Laboratory data

BaSiF6 (R-3m, hexagonal axes, Z = 3, 180 K) | experimental | volume of the conventional unit cell 315 Å³
TmAgSn (P63mc, 6 atoms per cell) | experimental | volume of the conventional unit cell 136.3 Å³
PuMn2 (MgCu2 type, Fd-3m, Z = 8) | experimental | volume of the conventional unit cell 385 Å³
Sn2Ru (I4/mcm, Z = 4, diffraction) | experimental | volume of the conventional unit cell 232.4 Å³
ZnCr2O4 (spinel, Fd-3m, Z = 8) | experimental | volume of the conventional unit cell 576.1 Å³
Zr2Ag (I4/mmm, Z = 2, X-ray powder diffraction) | experimental | volume of the conventional unit cell 126.5 Å³
Sr2Nb5O9 (P4/mmm, 16 atoms per cell, 293 K, diffraction) | experimental | volume of the conventional unit cell 206.4 Å³
BCr2 (C16, I4/mcm, 12 atoms per cell) | experimental | volume of the conventional unit cell 116 Å³